First-principles data

With r²SCAN, we obtain for an atomically thin sheet of PbSe an electron affinity χ of 2.94 eV. With r²SCAN with the coupling to phonons, we obtain for TiAl2Si (I4/mmm) a r2SCAN Sommerfeld coefficient of 6.82 mJ/(mol K²). Calculations on ThPb₂O₄ (I4/mmm, tetragonal) with HSE06 yield a bandgap calculated with the HSE06 hybrid functional of 2.82 eV. Calculations on ZnHg₂Tl₂Se₄ (C2/c, monoclinic) with r²SCAN+rVV10 yield a static k value of 21.0. In experiments on Ba2CaWO6 (I4/m), the volume is 14.81 Å³/atom (diffraction). Calculations on Ba2CaWO6 (I4/m) with r²SCANh yield a volume of 14.8 Å3/atom. With r²SCAN, we obtain for GaSe:Be (N_Be = 10^17.5 cm⁻³, T_growth = 900 °C, anion share = 0) a log₁₀ of the hole density in cm⁻³ of 16.53, a log₁₀ solid solubility (cm⁻³) of 18.33 and a chemical potential excess over saturation of -0.283 eV. With r²SCAN, we obtain for RuNdSi₂ (P2₁/m, monoclinic) a theoretical density of 6.77 g/cc, a formation energy with respect to competing phases of -32 meV/atom and a DOS at EF of 0.40 per eV per atom. With r²SCAN, we obtain for CuInGeSiAs4 (I-4) an E_form of -0.16 eV atom⁻¹. With PBEsol+D3(BJ), we obtain for an atomically thin sheet of Zn₂PBr (P3m1, trigonal) (3 layers) an energy of cleavage of 0.53 J m⁻². With PBEsol, we obtain for AlPtTi₂ (P4/mmm, tetragonal) an E_form of -0.61 eV atom⁻¹. With r²SCAN, we obtain for Al₅ZnTi₂ (I4/mmm, tetragonal) a theoretical density of 4.03 g/cc, a formation energy with respect to competing phases of 11 meV/atom, an E_coh of 4.02 eV atom⁻¹ and a DOS at EF of 0.35 per eV per atom. With PBEsol, we obtain for InLaGe (P6₃/mmc, hexagonal) a minimum optical phonon frequency ω_min at the Γ point (imaginary modes negative) of -53.42 cm⁻¹. Calculations on LiNaSO₄ (Pnma, orthorhombic) with r²SCAN (remark: without LO-TO splitting) yield a highest phonon wavenumber at q = 0 (without LO–TO splitting) of 1186 cm⁻¹. Calculations on Sn₂CuAg (P3̄m1, trigonal) with revPBE yield a Debye temperature derived from elastic moduli of 199.4 K. In experiments on unstrained AgInO2 (R-3m), the volume is 14.63 Å³/atom (diffraction). With PET-MAD-S 1.6 (machine-learned potential), we obtain for delafossite AgInO2 (R-3m) (+2.4% biaxial strain in the (0001) plane) a volume of 15.2 Å3/atom. With r²SCAN+rVV10, we obtain for CsPF₆ (R3̄, rhombohedral) a theoretical density of 3.78 g/cc, a formation energy with respect to competing phases of -234 meV/atom and an E_coh of 4.29 eV atom⁻¹.